Simulation summary

formula  space group  system  method  result  experimental value
cobalt ditelluride  -  2D form, double layer, interlayer rotation 180°, Te at the Co top site  rev-vdW-DF2  density of states within about 0.2 eV of the Fermi energy 0.590 states/eV per atom  -
YbCd$_2$Sb$_2$  P$\bar{3}$m1, No. 164  -  r2SCAN meta-GGA  bulk elastic modulus 46 GPa  -
Sr$_2$ZnN$_2$  I4/mmm, No. 139  -  r2SCAN meta-GGA  heat of formation -0.72 eV/atom  -
V$_2$FePt$_3$  Cmmm, No. 65  -  r2SCAN meta-GGA  energy relative to competing phases 29 meV per atom; electronic density of states at the Fermi level N(E$_F$) 0.59 per eV per atom  -
zinc tetrafluoroborate  P$\bar{3}$, No. 147  -  r2SCAN+rVV10  magnetization M 0.00 μB/atom  -
SrGaSnH  P3m1, No. 156  ε$_{biax}$ = -0.8% in the (0001) plane  GGA-PBEsol  volume 21.0 A^3/atom  unstrained SrGaSnH (P3m1): volume 22.59 Å³/atom (diffraction)
Li2Ba3Cd2S6  R-3m  -  r2SCAN+rVV10  heat of formation -1.66 eV/atom  -
TaNiPt  Pbcm, No. 57  -  r2SCAN meta-GGA  magnetization M 0.00 μB/atom  -
HfCu2P2  P-3m1  -  r2SCAN meta-GGA  energy relative to competing phases -64 meV per atom  -
Na$_5$AuBi$_2$  I4/mcm, No. 140  -  HSE06 hybrid DFT  calculated energy gap 0.00 eV  -
Cs$_3$Pt$_2$AuGe$_2$  Cmcm, No. 63  -  r2SCAN+rVV10  volume 35.5 A^3/atom  -
LaAuGa  P6$_3$/mmc, No. 194  -  PET-OMat-S (machine-learned potential)  wavenumber of the lowest-lying optical phonon at the Brillouin zone centre (negative if imaginary) 14.12 cm^-1  -
Na5CuO2Se  P4/mmm  -  r2SCAN+rVV10  heat of formation -1.27 eV/atom  -
TeO2  P3121  -  r2SCAN+rVV10  volume 15.2 A^3/atom  TeO2 (P41212): volume 14.66 Å³/atom (diffraction)
LiRh  Pm-3m  -  r2SCAN meta-GGA  magnetization M 0.18 μB/atom  -
B2 YZn  Pm-3m  -  PW91  volume 22.7 A^3/atom  volume 22.90 Å³/atom (diffraction)